Measured properties

Q: What unit-cell volume has been measured for CdH4C2N4Cl2 (P21/c, Z = 4, 298 K, diffraction)?
A: 655.8 Å³.

Q: What unit-cell volume has been measured for Zr4Co2N (Fd-3m, Z = 16, powder, X-ray diffraction)?
A: 1798 Å³.